trigonal yttrium oxide fluoride by GW (G₀W₀@r2SCAN) -> calculated band-gap energy 7.62 eV; vs observed: band gap = 7.2 eV (powder)
YSiTe3 (space group P-31m) by HSE06 + spin-orbit coupling -> intrinsic thermopower at 600 K -140 μV K⁻¹, intrinsic thermopower at 900 K -124 μV K⁻¹
Pm-3m TbHg(100) on R-3m CuAlO2(01-12) by r2SCAN+rVV10 with HSE06 band edges (remark: this method failed a lab check: a barrier's change between two metals on one substrate; 4f levels left out) -> Schottky barrier height for electrons 0.98 eV, Schottky barrier height for holes 2.51 eV
V4O7 (space group P-1) by r2SCAN+U -> spin moment at the V site 1.43 Bohr magnetons